Calculated properties

Formula	Space group	System	Method	Remark	Result	measured
amorphous O-Si-N (36.4 at.% Si and 18.2 at.% N, balance O)	-	Cl_i center, averaged over sites	HSE	this method failed its lab check in oxides; a learned potential made the glass; HSE06 spreads holes too much in silica	effective correlation energy U for charge state 0 0.41 eV	-
U2CmO6	Cc	-	HSE	-	largest site-projected moment magnitude in the curium atomic spheres 6.49 μ_B; maximum absolute site-projected moment within U spheres 1.67 μ_B	-
wurtzite zinc telluride	P63mc, #186	(0001) plane strained biaxially by +1.2%	r2SCAN0	-	calculated E_g^dir 3.203 eV	ZnTe (P63mc): band gap 2.3 eV (nanostructure, micro-photoluminescence of single nanowires at room temperature)
tin arsenide (SnAs3)	Pmm2, #25	-	r²SCAN	-	ε″ (interband, 3 eV) 17; ε″ (interband, 5 eV) 7.1	-